Simulation summary

## LaPd2Al3 [P6/mmm, hexagonal]
r²SCAN+rVV10 results
net moment: 0.00 μB per atom

## PrRh2IrB2 [Cccm]
r²SCAN+rVV10 results
highest plasma frequency: 6.67 eV
ratio of the highest to the middle plasma frequency: 2.2

## SrCaCd [P42/mcm, tetragonal]
r2SCAN results
energy of formation: -0.22 eV per atom

## SiC [Imm2, orthorhombic]
PBEsol results
remark: without LO-TO splitting
top optical phonon: 917 cm⁻¹
experiment: SiC (3-layer polytype, F-43m): highest zone-centre phonon 795 cm⁻¹ (Raman)

## TiVO3 [R-3, rhombohedral]
r²SCAN+U results
net moment: 0.00 μB per atom

## Cs4ZnSbCl3 [P4/nmm]
r²SCAN+rVV10 results
net moment: 0.00 μB per atom

## HfTaCN [P4/mmm, tetragonal]
r2SCAN results
share of sunlight that a flat surface absorbs: 23 %
plasmonic quality −ε1/ε2 at 800 nm: 2.11
reflectance at 800 nm: 85 %
transmittance of daylight through a film 10 nm thick: 57 %
contrast of the reflectance between polarisations at 800 nm: 5 points
ratio of the second-greatest to the greatest of the three principal plasma energies: 1

## WPtGe2 [Fm-3m, cubic]
r2SCAN results
remark: without LO-TO splitting
top optical phonon: 188 cm⁻¹

## MoTiC2 [R-3m]
PBE results
density of states within about 0.2 eV of the Fermi level: 0.342 states/eV per atom
mean Fermi velocity: 5.134 10⁵ m/s

## CaSc2ZrO6 [P21/c], (010) surface, 7.7 Å film
PBE results
surface ionization energy: 6.23 eV

## α-TiNI [Pmmn, orthorhombic], isolated sheet, 2 monolayers
PBE+D3(BJ) results
cleavage energy: 0.33 J/m²

## Rh2Pt6B [P63/mmc, hexagonal]
r2SCAN results
density: 18.22 g/cm³
cohesive energy: 5.79 eV/atom
states at Fermi level: 1.377 per eV per atom

## Li2USe2 [I4/mmm, tetragonal]
PBE results
largest atomic moment: 2.89 μB
magnetisation: 0.46 T
size of the spin polarisation at Fermi level: 75 %
lead of parallel spins over the best other order: 3 meV per magnetic atom

## Bi2CuFeO6 [R3, rhombohedral]
r²SCAN+U results
largest atomic moment: 3.78 μB
magnetisation: 0.29 T
lead of parallel spins over the best other order: 100 meV per magnetic atom

## LiBiO2 [P4mm, tetragonal], ε_biax = +4.5% in the (100) plane
r²SCAN+D4 results
calculated smallest direct gap: 1.973 eV

## TiO2 [P2/m]
r²SCAN, of the electrons alone, at long wavelengths results
refractive index: 2.522
birefringence: 0.300
experiment: TiO2 (anatase, I41/amd): refractive index 2.55 (visible); TiO2 (rutile, P42/mnm): size of the birefringence 0.287 (at 589 nm)

## A15 Nb3Sn [Pm-3n, cubic], substitutional arsenic on the tin site (AsSn), 1 in every 8 substituted
r2SCAN results
substitution energy: -0.80 eV

## BaB2C2 [P4/mbm, tetragonal]
r2SCAN results
energy of formation: -0.29 eV per atom

## CeRh2In [I4/mmm, tetragonal]
PBE results
largest atomic moment: 0.27 μB
magnetisation: 0.04 T
size of the spin polarisation at Fermi level: 60 %
lead of parallel spins over the best other order: 2 meV per magnetic atom

## NiBe2 [Pnma, orthorhombic]
r2SCAN results
density: 5.03 g/cm³
energy above competing phases: 2 meV/atom
cohesive energy: 4.44 eV/atom
states at Fermi level: 0.28 per eV per atom

## ThP2 [Pnma, orthorhombic]
r2SCAN results
density: 7.39 g/cm³
cohesive energy: 5.48 eV/atom
states at Fermi level: 0.11 per eV per atom

## Be12Ti [I4/mmm, tetragonal], ε_biax = +1.5% in the (100) plane
PBE results
remark: doubtful
energy relative to the unstrained cell: 3.928 meV/atom

## CsZn4SbP2 [P4/mmm, tetragonal]
r2SCAN results
density: 5.11 g/cm³
energy above competing phases: 26 meV/atom
cohesive energy: 2.32 eV/atom
states at Fermi level: 0.10 per eV per atom

## Cu2SeS [P-6m2]
vdW-DF3-opt2 results
volume: 18.5 Å³ per atom

## Ge2SiO6 [P42/mnm, tetragonal]
r²SCAN+rVV10 results
net moment: 0.00 μB per atom

## bct In, at 0.5 gigapascals
r2SCAN results
volume: 26.0 Å³ per atom
experiment: In (I4/mmm) at ambient pressure: volume 26.14 Å³/atom (diffraction)

## alpha-As2Te3 [C2/m, monoclinic], isolated sheet, 2 monolayers
r²SCAN+D3(BJ) results
cleavage energy: 0.44 J/m²

## Y2PdGe3 [P6/mmm]
r2SCAN results
share of sunlight that a flat surface absorbs: 50 %
plasmonic quality −ε1/ε2 at 633 nm: 0.00
reflectance at 633 nm: 51 %
transmittance of daylight through a film 10 nm thick: 21 %
contrast of the reflectance between polarisations at 633 nm: 14 points
ratio of the second-greatest to the greatest of the three principal plasma energies: 0.98

## HfTaN2 [P63/mmc, hexagonal]
r2SCAN results
density: 14.56 g/cm³
energy above competing phases: 171 meV/atom
cohesive energy: 7.44 eV/atom
states at Fermi level: 0.45 per eV per atom

## face-centered cubic Au, at 6 gigapascals
MS2 results
volume: 16.4 Å³ per atom
experiment: Au (Fm-3m) at ambient pressure: volume 16.96 Å³/atom (diffraction)

## RbMo2Br4Cl3 [C2]
r²SCAN+rVV10 results
largest atomic moment: 2.08 μB
magnetisation: 0.25 T

## Sr2ScRuO6 [C2/m, monoclinic]
r2SCAN results
density: 5.47 g/cm³
energy above competing phases: -70 meV/atom
cohesive energy: 5.87 eV/atom